crystal, space group, case, theory, remark, result, measured
hexagonal Zr2CoAl3, P63/mmc, -, r2SCAN, -, shear modulus 94 GPa; Young's modulus 225 GPa, -
Ba2NiO4, I4/mmm, -, r²SCAN+U, -, site moments (Ni) 1.03 μB, -
tetragonal K3Ta(O2)4, I-42m, p-type transport, r²SCAN with spin–orbit coupling, "The holes are so heavy that they may hop rather than move in bands, which the calculation assumes", Seebeck coefficient at 600 K (doping 1e+18 per cm³) 796 μV/K; Seebeck coefficient at 600 K (doping 1e+19 per cm³) 598 μV/K; Seebeck coefficient at 600 K (doping 1e+20 per cm³) 400 μV/K; Seebeck coefficient at 600 K (doping 1e+21 per cm³) 202 μV/K, -
cubic TiIrZnGa, F-43m, -, r2SCAN, -, "electrons per atom (filled shells, Ga 4s) 1.2; band centre from the valence band top (filled shells, Ga 4s) -7.92 eV; electrons per atom (filled shells, Ga 4p) 2.9; band centre from the valence band top (filled shells, Ga 4p) -4.00 eV", -
Ba3Sb2O, Pbam, "(110) surface, ending in Ba over O, from the bulk band edges", r²SCAN+rVV10, -, surface ionization energy 3.52 eV, -
Ba2CrNb4O9, Pmmm, -, r2SCAN, -, largest atomic moment 1.75 μB; magnetisation 0.00 T; size of the spin polarisation at Fermi level 0.00 %; lead of parallel spins over the best other order -31 meV per magnetic atom, -
tetragonal WMo14Al, P4/mmm, -, r2SCAN, -, volume 15.6 Å³ per atom, -
tetragonal Mn3Rh4Ge, I4/mmm, -, r2SCAN, -, bulk modulus 185 GPa, -
TiBr4, Pa-3, -, PBEsol, -, energy of formation -1.16 eV per atom, "formation enthalpy -1.278 eV/atom (powder, 298.15 K, calorimetry of the direct reaction of titanium with bromine)"
monoclinic Cs3Na2InI6, C2/m, -, r²SCAN+rVV10, -, energy above hull 62 meV/atom; cohesive energy 2.75 eV/atom; density 4.07 g/cm³; formation energy with spin-orbit coupling -1.403 eV/atom, -
triclinic C11H9CuIN3O, P-1, p-type transport, r²SCAN with spin–orbit coupling, "The undoped crystal's own electrons and holes change the coefficient by 10 μV/K or more up to 10¹⁹ per cm³ at 900 K, and the second set's often at heavier doping and lower temperature too. Those values, of which some even have their sign reversed, hang on the gap, and on giving electrons and holes the same relaxation time. r2SCAN usually makes a gap too narrow. HSE06 gives these bands a gap of 2.62 eV; The holes are so heavy that they may hop rather than move in bands, which the calculation assumes", Seebeck coefficient at 900 K (doping 1e+18 per cm³) -798 μV/K; Seebeck coefficient at 900 K (doping 1e+20 per cm³) 352 μV/K, -
tetragonal ScHf2TiGe2, P-4m2, -, r2SCAN, -, volume 18.7 Å³ per atom, -